Computed values

## SrRhCd2 (#63)
r²SCAN results
ε2 at 3 eV excluding the intraband (Drude) term: 8.2
ε2 at 5 eV excluding the intraband (Drude) term: 3.4

## La8RuSn2 (#12)
r²SCAN results
ε2 at 3 eV excluding the intraband (Drude) term: 15
ε2 at 5 eV excluding the intraband (Drude) term: 6.7

## Ra2CaPoO6 (#225)
r²SCAN results
Vzz at the Ra nucleus: 0.00 ×10²¹ V/m²
Vzz at the Ca nucleus: 0.00 ×10²¹ V/m²
Vzz at the Po nucleus: 0.00 ×10²¹ V/m²
Vzz at the O nucleus: 10.8 ×10²¹ V/m²
(Vxx − Vyy)/Vzz at the O site: 0.00
magnitude of the O quadrupole coupling constant: 6.68 MHz

## BaRhO6I (#149), sheared by +6.75% between the [11-20] and [0001] axes
PBEsol results
ε(0): 12.5

## TiTe2 (#227)
WC results
theoretical band gap Eg: 0.00 eV
experiment: TiTe2 (P-3m1): band gap 0 eV (metallic, no gap)

## UPt (Cmcm), (001) surface, 4.0 Å film
PBEsol+SOC results
near-Fermi-level density of states (DOS, window half-width ≈ 0.2 eV): 3.291 states/eV per atom
maximum spin magnetic moment on a single atom: 1.616 μB
largest absolute orbital contribution to an atom's magnetic moment: 1.348 μB

## Sr2Co(SeO3)3 (#2)
r2SCAN+U results
mean Sr on-site force constant: 99 N/m
mean Co on-site force constant: 156 N/m
mean Se on-site force constant: 568 N/m
mean O on-site force constant: 220 N/m

## LiF(100) [Fm-3m] on top of PrOI(001) [P4/nmm], fit 2
r2SCAN+rVV10 results
work per unit area to separate the interface into two free surfaces: 0.193 J/m²
d_min (film–substrate): 3.42 angstrom
interface dipole Δ: -0.306 eV